Simulation summary

At the SevenNet-l3i5 (machine-learned potential) level, HfSi3O8 (space group Immm) shows a volume of 9.2 Å³/atom.
According to DFT (PBE), antifluorite K2S has a volume of 34.6 Å³/atom. Experimentally, K2S (Fm-3m) has a volume of 33.65 Å³/atom (diffraction).